| crystal | space group | case | theory | theoretical band-gap energy [eV] | lab value |
|---|---|---|---|---|---|
| triclinic MoS3 | P-1 | - | hybrid DFT (HSE06) | 1.54 | - |
| monoclinic FI2KO5 | Pc | - | DD-r2SCANH with spin-orbit coupling | 5.72 | - |
| CsBe2(BO3)F2 | R32 | - | DD-r2SCANH with spin-orbit coupling | 10.62 | optical gap = 8.23 eV (UV absorption edge) |
| α-Cl2Pd | - | - | HSE06+D3 | 2.39 | - |
| trigonal BaGeLi2O4 | P3121 | - | DD-r2SCANH with spin-orbit coupling | 7.23 | - |
| K2HgTe2 | Ibam | - | hybrid DFT (HSE06) | 1.82 | - |
| monoclinic Br6Te2 | C2/m | - | hybrid DFT (HSE06) | 0.00 | - |
| FeSi-type OsSi | - | - | GW (G₀W₀@PBE) | 0.83 | band gap = 0.34 eV (cubic) |
| BaCl2·H2O | Pnma | - | GW (G₀W₀@r2SCAN) | 8.23 | - |
| tetragonal CLi2P2 | I4/mmm | - | hybrid DFT (HSE06) | 1.45 | - |
| Ba3Nb4O13 | I4/mmm | - | hybrid DFT (HSE06) | 1.89 | - |
| trigonal Ga2InN3 | P3m1 | - | DFT (PBE) | 0.29 | - |
| rhombohedral BaNa4Sb2 | R-3m | - | hybrid DFT (HSE06) | 1.42 | - |
| K2Li2TiS4 | I-42m | - | hybrid DFT (HSE06) | 3.76 | - |
| Li2AsF5 | P42 | - | DFT (PBE) | 4.97 | - |
| orthorhombic F5H3Mg4 | Imm2 | - | DFT (PBEsol) | 4.97 | - |
| tetragonal ordered AlP0.8As0.2 (100) | I-4 | 17.4 Å thick layer | PBE+D3(BJ) | 0.54 | - |
| orthorhombic Bi2S2Te | Immm | - | hybrid DFT (HSE06) | 1.21 | - |
| chalcopyrite CuGaTe2 | - | - | DFT (LDA) | 0.43 | band gap = 1.24 eV (300 K, p-type) |
| tetragonal ordered Sc0.5Al0.5N | P4/mmm | under +4.5% shear between [100] and [001] | GW (G₀W₀@PBE) | 1.65 | - |
| tetragonal ordered LiGa0.5Al0.5Si | P-4m2 | - | hybrid DFT (HSE06) | 0.51 | - |
| Fe2Co2Si | R-3m | - | DFT (r2SCAN) | 0.00 | - |
| rock-salt CZr | Fm-3m | under biaxial strain of +2.25% in the (001) plane | DFT (PBEsol) | 0.00 | - |
| calcite BLuO3 | R-3c | - | hybrid DFT (HSE06) | 7.00 | - |